HISS predicts that the rhombohedral CoFe₂Mn₂(11-20) surface (R3m) (3.6 Å film) has a calculated band-gap energy of 0.00 eV.
HSE06 gives HgSiPH (P3m1) a calculated band-gap energy of 1.34 eV.
When unstrained C6H6 (Pbca) is measured, the optical gap is 4.7 eV (lowest singlet exciton). MN12-SX gives orthorhombic benzene (Pbca) (+1.5% biaxial strain in the (010) plane) a calculated band-gap energy of 5.22 eV.
As measured, Li2In2GeSe6 (Cc) has a band gap of 2.3 eV. r2SCAN gives Li2In2GeSe6 (Cc) a calculated band-gap energy of 1.65 eV.
When Cu2BaSe2 (Pnma) is measured, the band gap is 1.8 eV (powder, 295 K, diffuse reflectance). HSE06 predicts that trigonal Cu₂BaSe₂ (P-3m1) has a calculated band-gap energy of 1.61 eV.
DD-RSH-CAM with spin-orbit coupling predicts that monoclinic AuBiO₂ (P2₁/m) has a calculated band-gap energy of 2.07 eV.
r2SCAN+rVV10 gives C15H6F4INO (P21) a calculated band-gap energy of 3.05 eV.
r2SCAN predicts that orthorhombic PtIr₂W (Ama2) has a calculated band-gap energy of 0.00 eV.
r2SCAN+rVV10 predicts that monoclinic ZrTl₂Br₄Cl₂ (C2/m) has a calculated band-gap energy of 3.01 eV.
r2SCAN0 gives triclinic W₁₁OsAl₈O₄₈ (P1) a calculated band-gap energy of 3.67 eV.
HSE06 predicts that orthorhombic SnYLiTe₃ (Imm2) has a calculated band-gap energy of 1.47 eV.
HSE06 predicts that rhombohedral InLaS₂ (R-3m) (at 1 GPa) has a calculated band-gap energy of 2.03 eV.